Simulation summary

We ran DFT-HSE06 on gold(I,III) chloride (AuCl2) (space group P-1) and found that its calculated band gap is 1.4 eV.
We ran DFT-PBEsol on YRhH3 (space group Pm-3m) and found that its phonon-limited resistivity at 300 K is 16 μΩ cm.
When Ca2Mg2Pd6Pt3Al6 (space group R-3m) is calculated with DFT-PBE, the formation energy is -0.9 eV per atom.
When Ba4N2BrF (space group R-3m) is calculated with r2SCAN+rVV10, the formation energy is -1.8 eV per atom.
We ran DFT-r2SCAN on BaMgMnBi2 (space group Pnma) and found that its density is 6.55 g/cm³, its energy above competing phases is 39 meV/atom and its cohesive energy is 2.94 eV/atom.
We ran DFT-PBEsol on TiAgCu2 (space group I-4m2) and found that its elastic constant C13 is 136.8 GPa, its elastic constant C33 is 173.3 GPa, its elastic constant C44 is 83.87 GPa, its Drude plasma energy (mean over directions) is 3.888 eV, its Drude plasma energy (in the basal plane) is 4.319 eV and its Drude plasma energy (along c) is 2.836 eV.
When perovskite LuGaO3 is calculated with DFT-r2SCAN, the density is 9.12 g/cm³, the energy above competing phases is 35 meV/atom and the cohesive energy is 6.11 eV/atom. As measured, LuGaO3 (phase not stated) has a density of 8.8 g/cm³.
When Hf(HPO3)2 (space group P-3) is calculated with r2SCAN+rVV10, the formation energy is -2.4 eV per atom.
We ran DFT-PBEsol on rock-salt TiC (space group Fm-3m) (+3.38% shear strain between [110] and [001]) and found that its lowest optical phonon at the zone centre (negative if imaginary) is 521.6 cm⁻¹, its electron-phonon coupling constant λ is 0.192 and its electrons' mean free path at 300 K is 22.52 nm.
We ran DFT (LDA) on NaCl-type barium telluride (-1.5% [110] uniaxial strain) and found that its volume is 40 Å³ per atom. Experimentally, unstrained BaTe (Fm-3m) has a volume of 42.62 Å³/atom (diffraction).
We ran DFT-PBEsol on Ti2GeO6 (space group C2) (remark: doubtful) and found that its hole mass (harmonic mean over directions) is 2.748 m_e.
We ran MACE-MPA-0 (machine-learned potential) on HfSiC2 (space group R3m) (biaxially strained by +0.5% in the (0001) plane) and found that its energy relative to the unstrained cell is 0.485 meV/atom and its mean in-plane stress, positive in tension is 1.146 GPa.
We ran DFT-HSE06 on WO2Cl2 (space group Pmc21) and found that its calculated band gap is 3.3 eV. In experiments on WO2Cl2 (Cc), the band gap is 2.8 eV (UV-vis diffuse reflectance).
We ran DFT-PBEsol on B2 ScRu and found that its volume is 16 Å³ per atom. Experimentally, ScRu (Pm-3m) has a volume of 16.43 Å³/atom (diffraction).
We ran DFT-r2SCAN on Ag2SnSbSe4 (space group R-3m) and found that its shear modulus is 24 GPa and its Young's modulus is 63 GPa.
When TcBe2 (space group P63/mmc) is calculated with DFT-r2SCAN, the volume is 10 Å³ per atom.
We ran DFT-PBEsol on ZrTiAs (space group I4/mmm) and found that its logarithmic mean energy of the phonons that couple is 23.0 meV and its product of λ and the phonons' mean square energy is 154 meV².
When CaMn4Fe3O12 (space group Im-3) (double counting: following, kelvin: 600) is calculated with PBEsol+DMFT at 600 K, paramagnetic, the paramagnet's gap by DMFT is 0.0 eV and the paramagnet's largest lasting local moment along one axis by DMFT is 4.7 μB.
We ran HSEsol on Rb2AgIBr2 (space group Pnma) and found that its calculated least direct gap is 3.78 eV, its calculated band gap with spin-orbit coupling is 3.59 eV, its density is 4.26 g/cm³ and its energy above competing phases is 13 meV/atom.
We ran DFT-r2SCAN on Mg2TiNi2 (space group I4/mmm) and found that its magnetic moment is 0.0 μB per atom.
When BaGa2As2 (space group P21/c) is calculated with an independent-particle absorption spectrum (r2SCAN, shifted to HSE06's gap), the electronic permittivity by independent particles is 11.39, the long-wave birefringence by independent particles is 0.233, the long-wave refractive index by independent particles is 3.38, the spread of the onset of absorption between polarisations is 0.09 eV and the calculated height of the onset of absorption above the band gap is 0.25 eV.
We ran DFT-PBE on CsBiF6 (space group Cmcm) and found that its formation energy is -2.2 eV per atom.
When Mn3O5 (space group P-1) is calculated with r2SCAN+U (remark: the magnetic order is undecided), the largest atomic moment is 3.47 μB, the magnetisation is 1.55 T, the size of the spin polarisation at Fermi level is 100 % and the lead of parallel spins over the best other order is 2 meV per magnetic atom.
We ran DFT-PBE on distrontium germanide (Sr2Ge) (space group Fm-3m) and found that its calculated least direct gap is 0.35 eV.
When ZnZrF6 (space group Fm-3m) is calculated with DFT-PBE, the density is 3.32 g/cm³, the energy above competing phases is -41 meV/atom and the cohesive energy is 5.00 eV/atom.
When hexagonal tantalum disilicide is calculated with DFT-PBE, the density is 8.95 g/cm³, the energy above competing phases is -151 meV/atom, the cohesive energy is 6.23 eV/atom and the states at Fermi level is 0.36 per eV per atom. Measurements on TaSi2 (P6422) find a density of 9.1 g/cm³ (C40).
We ran PBEsol on HSE06 bands + SOC on Ga2AlN3 (space group P3m1) (biaxially strained by +3% in the (0001) plane) and found that its electron mobility at 300 K (mean over directions) is 1492 cm²/(V s), its electron mobility at 300 K (in the strained plane, on average) is 1604 cm²/(V s), its electron mobility at 300 K (normal to the strained plane) is 1266 cm²/(V s), its hole mobility at 300 K (mean over directions) is 105.2 cm²/(V s), its hole mobility at 300 K (in the strained plane, on average) is 38.85 cm²/(V s) and its hole mobility at 300 K (normal to the strained plane) is 237.8 cm²/(V s).
When AgAsO2(001) surface (space group C2) (film 12.6 angstroms in thickness) is calculated with AM05, the surface ionization energy is 5.0 eV.
When MoTi2N3 (space group I4/mmm) (cell parameters taken from ZrTi2N3) is calculated with LDA (VWN), the density of states within about 0.2 eV of the Fermi level is 0.566 states/eV per atom.
We ran r2SCAN+rVV10 on NbSeBr3 (space group P2/c) and found that its density is 4.83 g/cm³, its energy above competing phases is -5 meV/atom and its cohesive energy is 3.77 eV/atom.
When K3(CO3)F (space group R-3c) is calculated with DFT-r2SCAN, the electronic permittivity is 2.20, the lowest optical vibration at Γ is 75 cm⁻¹ and the highest vibration at Γ, with the longitudinal shift is 1459 cm⁻¹.
We ran VASP (PBEsol) on BP (dopant: Ge, doping density: 10^18.5/cm³, growth: 1100 °C at anion share 0.3) and found that its log10 of the holes per cm³ is 18.16, its log10 of the compensating charge per cm³ is 15.27 and its supersaturation is 0.261 eV.